Band gap: calculated and measured

LaIr5 (P6/mmm). In the lab it is 0 eV (D2d, a metal, no gap). Calculations give 0.00 eV with GGA-PBEsol, 0.00 eV with r²SCAN and 0.00 eV with GGA-PBE.

Cs2SnCl6 (Fm-3m). Experiment gives 4.89 eV (optical gap, powder, diffuse reflectance), 3.9 eV (vacancy-ordered double perovskite), 3.97 eV (optical gap, cubic vacancy-ordered double perovskite, powder, UV-visible reflectance/absorption) and 4.39 eV (optical gap, powder, UV-vis absorption edge). Calculations give 3.04 eV with r²SCAN, 2.32 eV with DFT-LDA and 2.26 eV with GGA-PBEsol.

half-Heusler HfNiSn (F-43m). Experiment gives 0.49 eV (roughly, above 200 K, from the activation of conduction, on a single crystal) and 0.22 eV (half-Heusler, approximate, undoped). Calculations give 0.76 eV with GW (G0W0@LDA), 0.37 eV with GGA-PBE and 0.40 eV with DFT-LDA.

Ni3Sn-type La3Al. Experiment gives 0 eV (a metal, no gap). Calculations give 0.00 eV with GGA-PBEsol, 0.00 eV with DFT-LDA and 0.00 eV with HSE.

Y3Ni (Pnma). Measurements give 0 eV (metallic, no gap). Calculations give 0.00 eV with DFT-LDA, 0.00 eV with r²SCAN and 0.00 eV with GGA-PBE.

cuprite-type Ag2O (Pn-3m). Experiment gives 1.2 eV (approximate value), 1.4 eV, 1.46 eV and 1.35 eV (approximate). Calculations give 1.09 eV with GW (G0W0@LDA), 1.02 eV with GW (G0W0@PBE) and 1.28 eV with HSE.

CsOs2O6 (Fd-3m). Measurements give 0 eV (β-pyrochlore, a metal, no gap). Calculations give 0.00 eV with GGA-PBE, 0.00 eV with r²SCAN and 0.00 eV with HSE.

RuB2 (Pmmn). Experiment gives 0 eV (orthorhombic layered, puckered boron honeycomb, metallic, no gap). Calculations give 0.00 eV with GGA-PBEsol, 0.00 eV with GGA-PBE and 0.00 eV with DFT-LDA.

ScPt2 (Fd-3m). Experiment gives 0 eV (Laves, a metal, no gap). Calculations give 0.00 eV with GGA-PBEsol, 0.00 eV with r²SCAN and 0.00 eV with DFT-LDA.

CsEuAsS3 (P21/c). Measurements give 2.0 eV. Calculations give 2.05 eV with HSE and 0.45 eV with r2SCAN+rVV10.

KBBF (KBe2(BO3)F2). In the lab it is 8.45 eV (optical gap, UV absorption edge), 9.7 eV (optical gap, 7 K, lowest) and 8.43 eV (optical gap, UV absorption edge). Calculations give 9.03 eV with GW (G0W0@PBE), 5.71 eV with DFT-LDA and 5.96 eV with GGA-PBEsol.

LiNbO3 (R3c). In the lab it is 4.19 eV (ultraviolet reflectivity), 3.8 eV (optical gap, single crystal, onset of fundamental absorption, approximate), 4.0 eV (approximate value) and 3.68 eV (optical gap, direct, stoichiometric composition). Calculations give 3.47 eV with GGA-PBE, 3.50 eV with DFT-LDA and 3.97 eV with r²SCAN.